With DFT-r2SCAN, we obtain for Nb4As3Se in P-6m2 a net magnetic moment μ of 0.0 μB/atom.
Calculations on TlSc3N in Pm-3m with DFT-r2SCAN yield a net magnetic moment μ of 0.0 μB/atom.
With DFT-r2SCAN, we obtain for ScVSn in P4/nmm a net magnetic moment μ of 0.0 μB/atom.
Calculations on WIr2Al8 in Immm with DFT-r2SCAN yield a net magnetic moment μ of 0.0 μB/atom.
Calculations on spinel cadmium chromium sulfide with optB86b-vdW yield a net magnetic moment μ of 0.9 μB/atom. In the lab, it shows a saturation moment per atom of 0.843 μB (spinel).
Calculations on Co6Ti2C in Fm-3m with DFT-r2SCAN yield a net magnetic moment μ of 0.2 μB/atom.
With HSEsol, we obtain for PrFe4P12 in Im-3 (remark: 4f moments left out) a net magnetic moment μ of 0.0 μB/atom.
Calculations on Rb2Mn2InCl7 in I4/mmm with r²SCAN+U+rVV10 yield a net magnetic moment μ of 0.0 μB/atom.
With r²SCAN+rVV10, we obtain for PtPbBr6 in C2/c a net magnetic moment μ of 0.0 μB/atom.
Calculations on AgCeKTe4 in Pmmn with r²SCAN+rVV10 yield a net magnetic moment μ of 0.0 μB/atom.
With DFT-r2SCAN, we obtain for MnNi6Al in P4/mmm a net magnetic moment μ of 0.8 μB/atom. When Mn0.5Al0.5Ni3 (alloy, Pm-3m) is measured, the saturation moment per atom is 0.465 μB (Spontaneous magnetisation extrapolated to 0 K).
Calculations on DyPdAl2 in Cmcm with DFT-r2SCAN yield a net magnetic moment μ of 1.3 μB/atom.